Sn2ZnLu [P4/nmm, No. 129]
functional: DFT-r2SCAN
remark: without LO-TO splitting
highest Γ-point phonon frequency: 166 cm-1

AlScY2O6 [P21/c, No. 14]
functional: DFT-r2SCAN
remark: without LO-TO splitting
highest Γ-point phonon frequency: 696 cm-1

Hf2N2Se [P63/mmc, No. 194]
functional: DFT-r2SCAN
remark: without LO-TO splitting
highest Γ-point phonon frequency: 645 cm-1

BiZnHf [I4/mmm, No. 139]
functional: DFT-r2SCAN
remark: without LO-TO splitting
highest Γ-point phonon frequency: 173 cm-1

CrIr5 [Cmmm]
functional: DFT-PBEsol
remark: without LO-TO splitting
highest Γ-point phonon frequency: 251 cm-1

Al2TiSr3O9 [P-3m1, No. 164], (0001) plane strained biaxially by -1%
functional: MACE-MPA-0 (machine-learned potential)
remark: without LO-TO splitting
highest Γ-point phonon frequency: 689 cm-1

AlCd3ScO6 [R3m, No. 160], pressure: 4 GPa
functional: MACE-MPA-0 (machine-learned potential)
remark: without LO-TO splitting
highest Γ-point phonon frequency: 652 cm-1

Ag2SbF8 [C2/m, No. 12]
functional: r2SCAN+rVV10
remark: has imaginary modes; without LO-TO splitting
highest Γ-point phonon frequency: 653 cm-1

ZnTbRbTe3 [Cmcm, No. 63]
functional: r2SCAN+rVV10
remark: without LO-TO splitting
highest Γ-point phonon frequency: 188 cm-1

EuZnSbF [P4/nmm]
functional: DFT-r2SCAN
remark: without LO-TO splitting
highest Γ-point phonon frequency: 254 cm-1

Al2InNP2 [Imm2, No. 44], pressure: 4 GPa
functional: DFT-PBEsol
remark: without LO-TO splitting
highest Γ-point phonon frequency: 739 cm-1

RhIr2Ta3Zr6 [Cmmm, No. 65]
functional: DFT-r2SCAN
remark: without LO-TO splitting
highest Γ-point phonon frequency: 215 cm-1

VHfO4 [I41md, No. 109]
functional: DFT-r2SCAN
remark: without LO-TO splitting
highest Γ-point phonon frequency: 809 cm-1

Pt5Ag [C2/m, No. 12]
functional: DFT-r2SCAN
remark: without LO-TO splitting
highest Γ-point phonon frequency: 201 cm-1

Ni3Ti2ZrSi3 [P3m1, No. 156], (0001) plane strained biaxially by -1.5%
functional: DFT-PBEsol
remark: without LO-TO splitting
highest Γ-point phonon frequency: 358 cm-1

Ag6SbF12 [R-3, No. 148]
functional: DFT-r2SCAN
remark: without LO-TO splitting
highest Γ-point phonon frequency: 616 cm-1

ordered Ge0.75Si0.25C [Pm, No. 6]
functional: DFT-r2SCAN
remark: without LO-TO splitting
highest Γ-point phonon frequency: 1063 cm-1

GaSrN [P4/nmm, No. 129], under uniaxial strain of -1% in the [100] direction
functional: MACE-MPA-0 (machine-learned potential)
remark: without LO-TO splitting
highest Γ-point phonon frequency: 615 cm-1

CdCu4Zr [F-43m, No. 216]
functional: PET-OMat-S (machine-learned potential)
remark: without LO-TO splitting
highest Γ-point phonon frequency: 301 cm-1

Al2CoPd6 [Fmmm, No. 69]
functional: DFT-PBEsol
remark: not the ground state; without LO-TO splitting
highest Γ-point phonon frequency: 323 cm-1

10H-SiC [P3m1]
functional: DFT-r2SCAN
remark: without LO-TO splitting
highest Γ-point phonon frequency: 965 cm-1
lab value: SiC (3-layer polytype, F-43m): highest zone-centre phonon 795 cm⁻¹ (Raman)

HfP2 [Pnma]
functional: DFT-r2SCAN
remark: without LO-TO splitting
highest Γ-point phonon frequency: 408 cm-1

RhNaSe2 [R-3m, No. 166]
functional: MACE-MPA-0 (machine-learned potential)
remark: without LO-TO splitting
highest Γ-point phonon frequency: 193 cm-1

BiBa4As3O10 [P1, No. 1]
functional: SevenNet-0+D3(BJ) (machine-learned potential)
remark: without LO-TO splitting
highest Γ-point phonon frequency: 683 cm-1